{"formula": "ordered Ba0.2Sr0.8S", "sg": "Immm, orthorhombic", "xc": "r2SCAN+rVV10", "mean Bader effective charge Q_B of Ba [e]": 1.44, "mean Bader effective charge Q_B of Sr [e]": 1.53, "mean Bader effective charge Q_B of S [e]": -1.51}
{"formula": "H4B2O4", "sg": "P21/c, monoclinic", "measured": "volume = 8.98 Å³/atom (273 K, diffraction)", "xc": "revPBE", "remark": "it relaxed far from the starting structure", "average volume per atom [A^3/atom]": 15.6}
{"formula": "Al2In2AsSb3", "sg": "R3m, rhombohedral", "xc": "PET-MAD-S 1.6 (machine-learned potential)", "minimum optical phonon frequency ω_min at the Γ point (imaginary modes negative) [1/cm]": 30.71, "mean κ_lat (T = 300 K) [W m⁻¹ K⁻¹]": 12.08, "lattice contribution to the thermal conductivity normal to the c axis at 300 K [W m⁻¹ K⁻¹]": 14.21, "κ_L along the c axis at 300 K [W m⁻¹ K⁻¹]": 7.820, "isotopically pure lattice thermal conductivity κ_pure at 300 K, averaged over x, y and z [W m⁻¹ K⁻¹]": 12.16}
{"formula": "YLaSi3", "sg": "Cmcm, orthorhombic", "xc": "r2SCAN meta-GGA", "n(Si 3p) per atom summed over filled states": 2.8, "occupied Si 3p band center relative to the Fermi level [eV]": -3.63}
{"formula": "Zn3Au4MgY2", "sg": "P-4m2, tetragonal", "xc": "r2SCAN meta-GGA", "wavelength at the reflectance minimum [nm]": 400, "reflectance at the dip [%]": 40}
{"formula": "Fe2Zn3O7", "sg": "Cmc21, orthorhombic", "xc": "r2SCAN+U", "elastic stiffness C44 [GPa]": 64.8, "elastic stiffness C55 [GPa]": 68.7, "elastic stiffness C66 [GPa]": 73.7}
{"formula": "Sn3ZnAu4Sr2", "sg": "P-4m2, tetragonal", "xc": "r2SCAN meta-GGA", "wavelength at the reflectance minimum [nm]": 670, "reflectance at the dip [%]": 57}
{"formula": "SnAlPd", "sg": "F-43m, cubic", "xc": "HSE06 hybrid DFT", "minimum optical phonon frequency ω_min at the Γ point (imaginary modes negative) [1/cm]": 173.5}
{"formula": "C14H20BN", "sg": "P21/m, monoclinic", "xc": "r2SCAN + SOC", "SOC-corrected r2SCAN band gap [eV]": 2.69}
{"formula": "Mg5B3O9F", "sg": "Pnma, orthorhombic", "case": "sulfur on the fluorine site", "xc": "r2SCAN with HSE06 band edges", "remark": "further charges may be stable", "emission bandwidth at 300 K for electron capture by a center of charge 0 [eV]": 0.80}
{"formula": "Sb3SeI7", "sg": "P3m1, trigonal", "xc": "r2SCAN+rVV10", "computed band gap [eV]": 1.70}
{"formula": "Mo5Nb", "sg": "Cmmm, orthorhombic", "xc": "HSE06 hybrid DFT", "computed band gap [eV]": 0.00}
{"formula": "SrO2", "sg": "Pnma", "case": "F on O's site, site 4c at 0.37 0.25 0.57", "xc": "r2SCAN with HSE06 band edges", "remark": "further charges may be stable", "emission bandwidth at 300 K for electron capture by a center of charge 0 [eV]": 0.86}
{"formula": "PbSrO3", "sg": "R-3c, rhombohedral", "measured": "PbSrO3 (Pnma): band gap = 1.76 eV (optical)", "xc": "HSE06 hybrid DFT", "computed band gap [eV]": 1.23}
{"formula": "Fe4Mn8Y", "sg": "Cm, monoclinic", "xc": "r2SCAN meta-GGA", "percent change in lattice parameter a per 1% change in volume": 0.34, "relative change in lattice constant b (%) for a volume expansion of 1%": 0.31, "linear strain along c (%) per 1% increase in volume": 0.34}
{"formula": "ZnLaSbO", "sg": "P4/nmm, tetragonal", "xc": "HSE06 + SOC", "intrinsic S at 300 K [μV/K]": -195, "intrinsic S at 600 K [μV/K]": -129, "intrinsic S at 900 K [μV/K]": -91}